Simulation summary

| Crystal | Space group | System | Method | Remark | Result | experiment |
|---|---|---|---|---|---|---|
| ordered Al0.75Ga0.25PS3Se | P1 | biaxially strained by -1% in the (001) plane | DFT (PBEsol) | - | hole mass (harmonic mean over directions) 0.765 m_e; energy relative to the unstrained cell 0.812 meV/atom; mean in-plane stress, positive in tension -0.517 GPa | - |
| Ni3Ge2(001) surface | Pmma | top layer NiGe, then 2 Ni and, on the other side, top layer Ge, then 2 Ni | DFT (r2SCAN) | - | mean surface energy 1.47 J/m²; mean tensile surface stress averaged over directions 1.8 N/m | - |
| Ru7Hf4As6 | Im-3m | - | DFT (r2SCAN) | metallic, and in good metals electrons carry most of the heat | bulk over shear modulus 2.33; longitudinal sound speed 5.35 km/s; transverse sound speed 2.80 km/s; mean sound speed 3.13 km/s; Debye temperature 372 K; minimum lattice thermal conductivity 0.97 W/(m K) | - |
| C6H8CaO7 | C2/m | - | r2SCAN+rVV10 shifted to the HSE06 gap | - | theoretical onset above band gap 0.87 eV; onset of direct absorption at 10 per μm 3.24 eV; direct absorption at 589 nm 0.00 per μm; efficiency of an ideal solar cell 0.5 μm thick by direct absorption 4.0 % | - |
| NbBr4 | C2/m | - | r2SCAN + SOC | The undoped crystal's own electrons and holes change the coefficient by 10 μV/K or more up to 10¹⁸ per cm³ at 600 K and up to 10¹⁹ at 900 K, and the second set's often at heavier doping and lower temperature too. Those values, of which some even have their sign reversed, hang on the gap, and on giving electrons and holes the same relaxation time. r2SCAN usually makes a gap too narrow. HSE06 gives these bands a gap of 1.75 eV; The holes are so heavy that they may hop rather than move in bands, which the calculation assumes | undoped Seebeck coefficient with scattering by density of states (600 K) -871 μV/K; undoped Seebeck coefficient with scattering by density of states (900 K) -581 μV/K | - |
| MgZn3Se2Te2 | Cm | - | hybrid DFT (HSE06) | - | formation energy -0.85 eV/atom | - |
| Zn2WTi5(100) surface | I4/mmm | film thickness 9.0 Å | DFT (r2SCAN) | - | theoretical band gap 0.00 eV | - |
| CaCl2-type CaBr2 | - | - | B3LYP | - | formation energy -2.33 eV/atom | formation enthalpy = -682.8 kJ/mol |
| non-crystalline Hf-Al-O (cation ratio Hf:Al = 77:23) | - | - | r2SCAN+rVV10 | a learned potential made the glass | electronic dielectric constant 4.11; static dielectric constant 16.8 | - |
| Sn3GaPt4Ba2 | P-4m2 | - | DFT (r2SCAN) | - | interband ε2 (3 eV) 6.7; interband ε2 (5 eV) 6.8 | - |
| RbZnScCl6 | P-31c | - | r2SCAN+rVV10 | - | electron mass (in the ab plane) 2.9 m_e | - |
| Zn3NiGdCe | Pmm2 | (1+1) SL | DFT (PBEsol) | - | formation energy -0.31 eV/atom | - |
| BiScS2 | R-3m | - | DFT (r2SCAN) | has imaginary modes | most imaginary phonon frequency -53 cm-1; highest phonon frequency 376 cm-1 | - |
| GaYH6 | R-3m | - | DFT (PBEsol) | - | density of states within about 0.2 eV of the Fermi level 0.113 states/eV per atom | - |
| MgThGd2 | P4/mmm | Mössbauer hyperfine parameters of 155Gd | DFT (r2SCAN) | - | isomer shift against a source in SmPd3 (Gd) 0.13 mm/s; quadrupole coupling (Gd) 0.95 mm/s; field gradient Vzz (Gd) 2.15 ×10²¹ V/m²; field gradient's asymmetry (Gd) 0.02 | - |
| TlInF2 | P4mm | - | hybrid DFT (HSE06) | - | theoretical band gap 0.81 eV | - |
| Pt3TaLa2Si4 | P-4m2 | - | DFT (r2SCAN) | - | shear modulus 61.6 GPa; Young's modulus 162 GPa; Poisson ratio 0.32; density 10.2 g/cm³; hydrostatic bulk modulus 148 GPa; universal anisotropy index 0.14 | - |
| Nb3SrO7N | Cm | - | DFT (r2SCAN) | - | mean Bader basin volume (Sr) 19.1 Å³; mean Bader basin volume (Nb) 9.7 Å³; mean Bader basin volume (O) 15.4 Å³; mean Bader basin volume (N) 15.0 Å³ | - |
| Ho2Te5 | Cmcm | - | r2SCAN+rVV10 | - | unscreened plasma energy of free electrons 5.68 eV; least unscreened plasma energy over polarisations 0.14 eV; lowest plasmon 2.31 eV; width of clear window above plasmon 0.00 eV; sunlight absorbed by an opaque piece 45 % | - |
| CuDyS2 | Pnma | - | DFT (r2SCAN) | - | electronic permittivity 7.21; ionic permittivity 7.56; refractive index 2.69; birefringence 0.180; reflectance below the gap 0.209; electronic polarisability 13.3 Å³ per formula unit | - |
| PtRhNi | Cm | - | DFT (r2SCAN) | - | magnetic moment 0.67 μB/atom | - |
| PtLaGe | I41md | - | DFT (r2SCAN) | - | states at Fermi level with spin-orbit coupling 0.55 per eV per atom | - |
| orthorhombic langbeinite-type K2Co2S3O12 | - | - | hybrid DFT (HSE06) | - | theoretical least direct gap 4.71 eV | - |
| ordered CdSn0.5Ge0.5N2 | I-4 | cell parameters taken from Zn2SnGeN4 | DFT (PBEsol) | doubtful | mean electronic relative permittivity 7.483; long-wavelength refractive index (mean over directions) 2.736 | - |
| FeSO3 | Pnma | - | hybrid DFT (HSE06) | - | theoretical least direct gap 4.13 eV | - |
| HfNb2Mo5 | I4/mmm | - | DFT (PBEsol) | - | density of states within about 0.2 eV of the Fermi level 0.684 states/eV per atom; shear modulus (Hill average) 90.00 GPa; Young's modulus (Hill average) 238.8 GPa; elastic constant C11 399.0 GPa; elastic constant C12 144.9 GPa; elastic constant C13 145.2 GPa | - |
| CaO2 | Immm | at 2.5 GPa | vdW-DF-cx | - | theoretical smallest direct gap 2.285 eV | - |
| Sr8La | I4/mmm | - | DFT (r2SCAN) | - | field gradient Vzz (La) -1.33 ×10²¹ V/m²; field gradient's asymmetry (La) 0.00; quadrupole coupling size (La) 6.63 MHz; highest NQR line (La) 1.42 MHz | - |
| SmRh(110)/Cu(110), coincidence cell 2 | - | - | r2SCAN+rVV10 | - | work of separation 3.11 J/m²; shortest distance across 2.56 Å; contact potential -1.15 eV | - |
| PtNiFeTa | Pmmm | - | DFT (r2SCAN) | - | field gradient Vzz (Ni) 1.48 ×10²¹ V/m²; field gradient's asymmetry (Ni) 0.19; quadrupole coupling size (Ni) 5.80 MHz; highest NQR line (Ni) 2.91 MHz | - |
| PtTiZr2 | P4/mmm | - | DFT (LDA) | - | elastic constant C13 120.1 GPa; elastic constant C33 185.7 GPa; elastic constant C44 68.25 GPa; Poisson's ratio (Hill average) 0.346; longitudinal speed of sound in a polycrystal 4.736 km/s; transverse speed of sound in a polycrystal 2.300 km/s | - |
| Ag2Te3Mo3O16 | C2 | - | DFT (PBEsol) | - | volume 13.7 Å³/atom | volume = 14.22 Å³/atom (293 K, diffraction) |